- PtO2 (R-3m): r2SCAN D_calc 10.30 g/cm³, formation energy with respect to competing phases 52 meV atom⁻¹, atomisation energy per atom 4.33 eV per atom; vs lab value: PtO2 (phase not stated): density = 10200 kg/m³, or 10.2 g/cm³ (298 K)
- UNpSe5 (Pmmn, orthorhombic): r2SCAN (remark: the magnetic order is undecided) maximum on-site magnetic moment 3.64 μ_B, magnetic polarization J 0.41 T, unsigned degree of spin polarisation at EF 73 %, energy advantage of parallel spin alignment over the best alternative arrangement 1 meV per magnetic atom
- rock-salt PbTe (Fm-3m), at 3 GPa: LDA (remark: without LO-TO splitting) ω_max(Γ) 66 cm⁻¹; vs lab value: PbTe (Fm-3m) at ambient pressure: highest zone-centre phonon = 31.69 cm⁻¹ (300 K, zone-centre TO phonon)
- NaSbP2S6 (P2_1, monoclinic): r2SCAN D_calc 2.79 g/cm³, formation energy with respect to competing phases 5 meV atom⁻¹, atomisation energy per atom 3.33 eV per atom
- K5Ti3O8 (P-1, triclinic): r²SCAN+U D_calc 2.26 g/cm³, formation energy with respect to competing phases 109 meV atom⁻¹
- In(NH3)(NH2)F2 (Cm, monoclinic): HSE06+D3 average volume per atom 9.3 Å³/atom
- RbKAgPS4 (I-4, tetragonal), wavelength: 1064: at 1064 nm, r²SCAN carried to HSE06's gap by Miller's rule powder SHG coefficient at 1064 nm 10.17 pm/V, maximum second-order NLO coefficient d with the second harmonic co-polarized with the 1064 nm pump 13.89 pm/V
- SmBiS (P4/nmm, tetragonal): r²SCAN+rVV10 average volume per atom 28.2 Å³/atom
- BaNbO2N (Pmc2_1, orthorhombic): PBE net magnetic moment μ 0.00 μB/atom
- ScNi2B2C (I4/mmm, tetragonal): r2SCAN computed band gap 0.00 eV; vs lab value: band gap = 0 eV (a metal, no gap)
- rhombohedral Al4C3, +1.2% biaxial strain in the (11-20) plane: r2SCAN electron effective mass 0.35 m_e
- LiAl2 (I4/mmm, tetragonal), wavelength: 633, thickness: 10: PBEsol CIELAB yellow-blue coordinate b* -3, chroma √(a*² + b*²) 3, solar absorptance of a flat surface 25 %, T_vis (daylight, 10 nm thick film) 9 %, width of the hyperbolic energy window 0.00 eV, difference in reflectivity between polarization directions at a wavelength of 633 nm 23 points